monoclinic KCeP4O12 [P21/c, No. 14]
functional: DFT-HSE06
calculated band gap: 4.81 eV

tetragonal CoPt2Pd [P4/mmm, No. 123]
functional: OFR2
calculated band gap: 0.00 eV

monoclinic La3CF5 [C2/c, No. 15]
functional: DFT-r2SCAN
calculated band gap: 2.45 eV

orthorhombic praseodymium metaphosphate [C2221, No. 20]
functional: DFT-HSE06
remark: 4f levels left out
calculated band gap: 7.47 eV

Mg3Cd5Se16 [R-3]
functional: DFT-HSE06
calculated band gap: 1.86 eV

Ac2NBr3 [Ibam]
functional: DFT-HSE06
calculated band gap: 4.22 eV

tetragonal SrCoAgP [P4/nmm, No. 129]
functional: DFT-r2SCAN
calculated band gap: 0.00 eV

InGa2P3 [Imm2]
functional: evGW0
calculated band gap: 2.29 eV

rhombohedral La2IrS [R-3m, No. 166]
functional: r2SCAN+rVV10
calculated band gap: 0.00 eV

monoclinic Ce3As2N2 [C2/m, No. 12]
functional: DFT-HSE06
calculated band gap: 0.68 eV

rosiaite-type lead metaantimonate
functional: DFT-HSE06
calculated band gap: 3.34 eV
experiment: optical gap = 3.54 eV (taking the edge as indirect, at an unstated temperature, by diffuse reflectance, on a powder)

monoclinic Cs2SrCeSe4 [P2/m, No. 10]
functional: DFT-HSE06
calculated band gap: 1.64 eV

trigonal HfMoS2Te2 [P3m1, No. 156]
functional: vdW-DF
calculated band gap: 0.00 eV

orthorhombic C4H4IN3 [Cmce, No. 64]
functional: DFT-HSE06
calculated band gap: 3.56 eV

tetragonal La3FeSn [P4mm, No. 99]
functional: DFT-HSE06
calculated band gap: 0.00 eV

LiFeF4 [Cmmm]
functional: DFT-HSE06
calculated band gap: 4.57 eV